Simulation summary

formula; symmetry; system; method; remark; result; experimental value
Co3Pt4Sb; P4/mmm, no. 123; -; DFT (r2SCAN); -; ΔEf -0.1 eV atom⁻¹; -
Na2YIO6; P21/c; -; DFT (r2SCAN); -; "mean Bader effective charge QB of Na 0.89 e; mean Bader effective charge QB of Y 2.29 e; mean Bader effective charge QB of I 3.73 e; mean Bader effective charge QB of O -1.30 e"; -
BaYF5; C2/c, no. 15; -; r²SCAN shifted to the HSE06 gap; -; "static index of refraction (electronic only) 1.41; ion-clamped dielectric constant 1.98; n at 589 nm 1.41; Δn(λ → ∞) 0.018; optical birefringence at 589 nm 0.019; Abbe number Vd 89"; -
MgAuGa; P-62m, no. 189; -; DFT (r2SCAN); -; "dω_max/dP 4.9 cm-1/GPa; mode gamma of the highest-energy phonon 1.68; minimum mode Grüneisen parameter for frequencies at or above 50 cm-1 1.5; bulk modulus 83 GPa"; -
TaFeCoPt; Pmmm; -; DFT (r2SCAN); -; "imaginary part of the dielectric constant due to interband transitions at 0.5 eV 14; imaginary part of the dielectric constant due to interband transitions at 0.75 eV 14; imaginary part of the dielectric constant due to interband transitions at 1 eV 20; imaginary part of the dielectric constant due to interband transitions at 1.25 eV 28; imaginary part of the dielectric constant due to interband transitions at 1.5 eV 35; imaginary part of the dielectric constant due to interband transitions at 2 eV 38"; -
Fr4TlF5; I4, no. 79; -; DD-PBE0; -; "calculated widest band gap in the vicinity of the Fermi level 7.452 eV; calculated HOMO-LUMO gap 7.452 eV"; -
SrAg2Se2; P-3m1; -; r²SCAN+rVV10 shifted to the HSE06 gap; -; "refractive index perpendicular to the c axis at 589 nm 2.78; index of refraction along c at a wavelength of 589 nm 2.84"; -
MgGa2Ge2; P-3m1; -; DFT (r2SCAN); -; "Ga NQCC (absolute value) 15.2 MHz; position of the highest-frequency peak in the gallium NQR spectrum 7.59 MHz; principal EFG component Vzz at the Ge site 1.75 ×10²¹ V/m²; η of the EFG at Ge 0.00; Ge NQCC (absolute value) 8.29 MHz; position of the highest-frequency peak in the germanium NQR spectrum 1.38 MHz"; -
Li2In2SiS6; Cc, no. 9; -; DFT (r2SCAN); -; splitting of the top two valence bands 0.00 eV; -
CsTmZnSe3; Cmcm, no. 63; Li-for-Zn substitution (Li_Zn); r²SCAN+rVV10 with HSE06 band edges; further charges may be stable; "number of unpaired electrons (q = 0) 1; number of unpaired electrons (q = -1) 0.00"; -
BaCa2ZnSnSiO8; P3, no. 143; -; DFT (PBEsol); -; volume 13 A^3/atom; -
RbMnPuBr6; P-31c, no. 163; -; r²SCAN+U+rVV10; -; volume 36 A^3/atom; -
LaMnSbO6; P312; -; r²SCAN+U; -; "bulk/shear modulus ratio 2.47; vl 6.35 km s⁻¹; transverse elastic wave velocity vt 3.26 km s⁻¹; vm 3.65 km s⁻¹; ΘD 459 K; κ_min 1.3 W/mK"; -
C26H29HgNO3; P1; -; r²SCAN+rVV10; -; K0 11 GPa; -
beta-BaCu2S2; -; -; DFT (r2SCAN); -; "ω_max 296 cm-1; ⟨ωph⟩ 143 cm-1; Debye temperature from the mean phonon frequency 274 K; largest gap in the vibrational density of states (VDOS) 14 cm-1; zero-point vibrational energy (ZPVE) 26.5 meV atom⁻¹; isochoric specific heat capacity (298 K) 0.361 J g⁻¹ K⁻¹"; -
La6MgCo2; C2/m; -; DFT (r2SCAN); -; "imaginary part of the dielectric constant due to interband transitions at 0.5 eV 92; imaginary part of the dielectric constant due to interband transitions at 0.75 eV 58; imaginary part of the dielectric constant due to interband transitions at 1 eV 44; imaginary part of the dielectric constant due to interband transitions at 1.25 eV 33; imaginary part of the dielectric constant due to interband transitions at 1.5 eV 26; imaginary part of the dielectric constant due to interband transitions at 2 eV 24"; -
Bi2S2Se; R-3m; sheet, 2 layers; rVV10; -; surface electron affinity χ 5.6 eV; -
GaC3H7S2; P-1; -; r²SCAN+rVV10; -; "average Bader volume of Ga 13.3 Å³; average Bader volume of C 10.3 Å³; average Bader volume of H 6.2 Å³; average Bader volume of S 28.2 Å³"; -
TiCo2Sn2; Pmmn, no. 59; -; r²SCAN+SOC; -; "magneto-crystalline anisotropy energy density K_MCA 0.010 MJ/m³; magnetic anisotropy energy (MAE) 0.0051 meV per magnetic atom; spin magnetization 0.10 T"; -
CaYNi2Al4; Amm2, no. 38; -; DFT (r2SCAN); -; "principal EFG component Vzz at the Ca site -2.83 ×10²¹ V/m²; η of the EFG at Ca 0.62; Ca NQCC (absolute value) 2.79 MHz; position of the highest-frequency peak in the calcium NQR spectrum 0.573 MHz; principal EFG component Vzz at the Y site -8.49 ×10²¹ V/m²; η of the EFG at Y 0.93"; -
CaNb2O4; Pbcm, no. 57; -; DFT (r2SCAN); -; volume 13 A^3/atom; volume 12.55 Å³/atom (diffraction)
BaCe2ZnS5; I4/mcm, no. 140; -; DFT (r2SCAN); -; "depth of the other spin channel's band edge below the valence band maximum 1.11 eV; E_CBM(opposite spin) − E_CBM 0.32 eV"; -
Pd5Te6; C2/m; -; DFT (r2SCAN); -; K0 60 GPa; -
CuMg9O10; C2/m, no. 12; -; DFT (r2SCAN); -; "principal EFG component Vzz at the Cu site 24.5 ×10²¹ V/m²; η of the EFG at Cu 0.12; Cu NQCC (absolute value) 131 MHz; position of the highest-frequency peak in the copper NQR spectrum 65.4 MHz"; -